DFT results

PBEsol+DMFT run on monoclinic Co2Pt5Ni3 intermetallic (C2/m), ε_biax = +0.8% in the (001) plane finished: γ = 115.2 mJ/(mol K²)
PET-OMAD-S (machine-learned potential) run on WC-type ZrSe finished: min. optical phonon freq. at Γ (imag. as negative) = 236.1 cm-1, linear CTE α_avg (300 K) = 8.468 ppm/°C, Grüneisen parameter at 300 K = 1.505, Cp (300 K) = 47.26 J/(mol K), entropy at 298.15 K = 60.90 J/(mol K)
r²SCAN run on CuAl (P21/m) finished: energy above the convex hull = 73 meV atom⁻¹, atomisation energy per atom = 3.91 eV/atom, DOS(EF) = 0.21 per eV per atom, unrenormalized Sommerfeld coefficient γ0 = 0.98 mJ/(mol K²), ρ = 5.55 g/cm3; vs lab value: CuAl (η, C2/m): density = 5.31 g/cm³
r²SCAN run on Pt2MnIn (I4/mmm) finished: energy above the convex hull = 58 meV atom⁻¹, atomisation energy per atom = 4.88 eV/atom, DOS(EF) = 0.30 per eV per atom, unrenormalized Sommerfeld coefficient γ0 = 2.84 mJ/(mol K²), ρ = 14.42 g/cm3, formation energy per atom including spin-orbit coupling = -0.604 eV/atom
r2SCAN, harmonic, at constant volume run on orthorhombic tantalum vanadium carbide TaV2C (Cmcm) finished: lattice specific heat at 298 K in the harmonic approximation (r2SCAN) = 81.2 J/(mol K)
r²SCAN run on tetragonal Ta4BP (P4/mcc) finished: energy above the convex hull = 90 meV atom⁻¹, atomisation energy per atom = 7.58 eV/atom, DOS(EF) = 0.34 per eV per atom, unrenormalized Sommerfeld coefficient γ0 = 4.74 mJ/(mol K²), ρ = 14.64 g/cm3, formation energy per atom including spin-orbit coupling = -0.692 eV/atom
r2SCAN+U run on MnGa2MoO6 (C2/c) finished: S_vib(50 K) = 10 J/(mol K), S_vib(100 K) = 42 J/(mol K), S_vib(200 K) = 120 J/(mol K), S_vib(298 K) = 188 J/(mol K), S_vib(600 K) = 337 J/(mol K), S_vib(1000 K) = 458 J/(mol K)
r²SCAN run on hexagonal hafnium ruthenium carbide HfRuC (P-62m) finished: energy above the convex hull = 385 meV atom⁻¹, atomisation energy per atom = 7.10 eV/atom, DOS(EF) = 0.43 per eV per atom, unrenormalized Sommerfeld coefficient γ0 = 3.03 mJ/(mol K²), ρ = 13.04 g/cm3, formation energy per atom including spin-orbit coupling = -0.338 eV/atom
r2SCAN, harmonic, at constant volume run on Ba3Al2ThO8 (P21) finished: lattice specific heat at 298 K in the harmonic approximation (r2SCAN) = 277 J/(mol K)
r2SCAN+rVV10 run on monoclinic Cr5Te8 finished: energy above the convex hull = 0.0 meV atom⁻¹, atomisation energy per atom = 3.42 eV/atom, DOS(EF) = 0.28 per eV per atom, unrenormalized Sommerfeld coefficient γ0 = 8.7 mJ/(mol K²), ρ = 6.48 g/cm3, formation energy per atom including spin-orbit coupling = -0.440 eV/atom
PBEsol+DMFT run on VRh3 (Pm-3m), +1.5% uniaxial strain along [111], other dimensions held finished: γ = 6.628 mJ/(mol K²)
r²SCAN run on tetragonal Mg2Ga4Al intermetallic (I4/mmm) finished: energy above the convex hull = 19 meV atom⁻¹, atomisation energy per atom = 2.73 eV/atom, DOS(EF) = 0.24 per eV per atom, unrenormalized Sommerfeld coefficient γ0 = 3.92 mJ/(mol K²), ρ = 4.50 g/cm3
r2SCAN, harmonic run on cubic HgCd3As2I3 (Pa-3), element: Hg finished: ω_upper/ω_lower of the lowest phonon gap (r2SCAN, 1 if none) = 1.05, zero-point vibrational energy (ZPVE) from the r2SCAN meta-GGA = 17.6 meV atom⁻¹, r²SCAN-calculated S_vib at 298 K = 465.3 J/(mol K), mean vibration frequency of mercury atoms with the r²SCAN meta-GGA = 48 cm-1, r²SCAN average force constant of mercury = 58 N/m
r²SCAN run on orthorhombic Y5RhPd2 intermetallic (Pbam) finished: energy above the convex hull = 35 meV atom⁻¹, atomisation energy per atom = 4.97 eV/atom, DOS(EF) = 0.76 per eV per atom, unrenormalized Sommerfeld coefficient γ0 = 14.40 mJ/(mol K²), ρ = 6.33 g/cm3
PBEsol+DMFT run on tetragonal ordered Ti3Fe2Al0.5In0.5 (I4/mmm) finished: γ = 14.646 mJ/(mol K²)
PET-MAD, harmonic, on a structure that the potential relaxed and DFT didn't run on orthorhombic CoGeNS2 (Pmn21) finished: upper-to-lower edge frequency ratio of the lowest phonon band gap (machine-learning potential, 1 if no gap) = 1.54, MLIP zero-point energy E_ZPE = 61.3 meV atom⁻¹, vibrational contribution to the entropy at T = 298 K (ML potential) = 99.5 J/(mol K)
r²SCAN run on tetragonal RhPt6Zn intermetallic (P4/mmm) finished: energy above the convex hull = 21 meV atom⁻¹, atomisation energy per atom = 5.31 eV/atom, DOS(EF) = 1.12 per eV per atom, unrenormalized Sommerfeld coefficient γ0 = 21.12 mJ/(mol K²), ρ = 18.65 g/cm3, formation energy per atom including spin-orbit coupling = -0.174 eV/atom
PBEsol+DMFT run on trigonal magnesium chromium molybdenum nitride Mg2CrMoN4 (P-3m1), 2/2 SL finished: γ = 1.800 mJ/(mol K²)
r2SCAN+DMFT at 600 K with a fixed double counting run on C54 TiSi2, double counting: fixed, bands: r2scan, kelvin: 600 finished: magnetic-ion contribution to the states at the poorer edge of the DMFT gap (0 if there is no gap or a wide band sets it) = 0.00 %, electronic heat capacity coefficient by DMFT = 2.61 mJ/(mol K²); vs lab value: TiSi2 (Fddd): Sommerfeld coefficient = 3.36 mJ/(mol K²) (from 1.6 to 22 K, from the heat capacity, on a single crystal)
r2SCAN+rVV10 run on tetragonal cesium potassium copper chloride CsK2Cu2Cl7 (I4/mmm) finished: energy above the convex hull = 23 meV atom⁻¹, atomisation energy per atom = 3.24 eV/atom, DOS(EF) = 0.20 per eV per atom, unrenormalized Sommerfeld coefficient γ0 = 5.8 mJ/(mol K²), ρ = 3.31 g/cm3
PBEsol+DMFT run on tetragonal strontium titanium nickel arsenide SrTiNiAs2 (I-4m2) finished: γ = 1.185 mJ/(mol K²)
r2SCAN, quasi-harmonic to first order, at constant pressure, with the electrons' part, if any run on hexagonal Pd2Ge (P-62m) finished: Cp(300 K) from r2SCAN = 74.7 J/(mol K)
PBEsol+DMFT run on cubic scandium iron oxide Sc3FeO (Pm-3m) finished: γ = 73.95 mJ/(mol K²)
PBEsol+DMFT run on NiPdIn4 (P4/mmm) finished: γ = 6.630 mJ/(mol K²)
r²SCAN run on tetragonal CaRu2AsP (I4mm) finished: energy above the convex hull = 0.0 meV atom⁻¹, atomisation energy per atom = 5.07 eV/atom, DOS(EF) = 0.26 per eV per atom, unrenormalized Sommerfeld coefficient γ0 = 3.05 mJ/(mol K²), ρ = 6.75 g/cm3
r²SCAN run on Ba4Ni (Fdd2) finished: energy above the convex hull = 31 meV atom⁻¹, atomisation energy per atom = 2.53 eV/atom, DOS(EF) = 0.79 per eV per atom, unrenormalized Sommerfeld coefficient γ0 = 9.35 mJ/(mol K²), ρ = 3.86 g/cm3
PBEsol+DMFT run on tetragonal hafnium titanium silicide HfTiSi (P4/nmm) finished: γ = 7.425 mJ/(mol K²)
r²SCAN run on amorphous Fe56Co24B20 (remark: a learned potential made the glass) finished: vibrational entropy (300 K) = 3.02 k_B per atom, zero point energy EZP = 48.3 meV atom⁻¹
r²SCAN run on monoclinic praseodymium phosphide PrP5 (P21/m) finished: S_vib(50 K) = 13.8 J/(mol K), S_vib(100 K) = 45.0 J/(mol K), S_vib(200 K) = 105.6 J/(mol K), S_vib(298 K) = 153.0 J/(mol K), S_vib(600 K) = 249.0 J/(mol K), S_vib(1000 K) = 323.4 J/(mol K)
r²SCAN run on MgAg4 (Immm) finished: energy above the convex hull = 23 meV atom⁻¹, atomisation energy per atom = 2.72 eV/atom, DOS(EF) = 0.27 per eV per atom, unrenormalized Sommerfeld coefficient γ0 = 3.20 mJ/(mol K²), ρ = 8.65 g/cm3
r²SCAN run on trigonal Eu6CrSi2S14 (P3) finished: energy above the convex hull = 8 meV atom⁻¹, atomisation energy per atom = 4.59 eV/atom, DOS(EF) = 0.86 per eV per atom, unrenormalized Sommerfeld coefficient γ0 = 46.5 mJ/(mol K²), ρ = 4.77 g/cm3
r²SCAN run on SrAu5 (P6/mmm) finished: S_vib(50 K) = 69.0 J/(mol K), S_vib(100 K) = 148.2 J/(mol K), S_vib(200 K) = 243.6 J/(mol K), S_vib(298 K) = 302.4 J/(mol K), S_vib(600 K) = 405.6 J/(mol K), S_vib(1000 K) = 481.8 J/(mol K)